First-principles data

FeS [P4/nmm] / HSE06 / density: 3.27 g/cm³; vs experiment: FeS (hexagonal): density 4740 kg/m³ (298 K)
ordered K$_{0.5}$Na$_{0.5}$NbO$_2$ [R$\bar{3}$m] / r²SCAN+rVV10 / net moment: 0.0 μB/atom
ThMg$_2$N$_2$ [P$\bar{3}$m1], (0001)-oriented surface / r2SCAN / surface energy: 0.6 J/m2
Ga$_2$V [P6/mmm] / PBEsol / density: 7.469 g/cm³ / mean distance to the nearest neighbour: 2.536 Å / lattice constant a: 4.324 Å / lattice constant c: 2.614 Å / mean distance from the Ga site to its 3 nearest neighbours: 2.497 Å
Ca$_2$N [R$\bar{3}$m], +1.5% (0001) biaxial strain / revPBE (remark: without LO-TO splitting) / top optical phonon: 377 cm-1
SrSi$_2$ [P$\bar{3}$m1] / r2SCAN / density: 3.39 g/cm³ / energy above competing phases: 6 meV/atom / cohesive energy: 4.13 eV/atom / states at Fermi level: 0.17 per eV per atom; vs experiment: SrSi2 (cubic, P4332): density 3.35 g/cm³
LaB$_6$ [Pm$\bar{3}$m], under uniaxial strain of +1% in the [001] direction / SevenNet-0 (machine-learned potential) / volume: 10 Å³/atom; vs experiment: unstrained LaB6 (Pm-3m): volume 10.26 Å³/atom (diffraction)
MnTi5Ta2O16 [Pmmm] / r²SCAN+U / volume: 11 Å³/atom
hexagonal TiB$_2$, +1% (0001) biaxial strain / PBEsol / lowest optical phonon at the zone centre (negative if imaginary): 517.7 cm⁻¹ / resistivity from phonons at 300 K (in the basal plane): 6.545 μΩ cm / resistivity from phonons at 300 K (along c): 7.845 μΩ cm / electron-phonon coupling constant λ: 0.105 / electrons' mean free path at 300 K: 41.32 nm; vs experiment: unstrained TiB2 (P6/mmm): resistivity 7 μΩ cm, resistivity 6.5 μΩ cm (single crystal, along c, 293 K)
KCN [R3m] / HSE06 (remark: without LO-TO splitting) / top optical phonon: 2176 cm-1
Tl$_2$O [R$\bar{3}$m], 2D sheet, 2 monolayers / r²SCAN+rVV10 / cleavage energy: 0.4 J/m2
cubic Cs$_3$Sb / DD-r²SCANH with spin-orbit coupling / excess of the least direct gap over the band gap by DD-r2SCANH: 0.14 eV
PtLu$_2$ [P$\bar{3}$m1] / r2SCAN / density: 10.92 g/cm³ / cohesive energy: 5.56 eV/atom / states at Fermi level: 0.491 per eV per atom
Mo2S3Se [P3m1] / PBE+D3(BJ) / static permittivity: 14
tetragonal PbTiO3 [P4mm], +1% biaxial strain in the (001) plane, other dimensions held / PBE0 / calculated smallest direct gap: 4.682 eV
Sc$_2$CaCO$_2$ [I4/mmm] / PBE / energy of formation: -2.0 eV/atom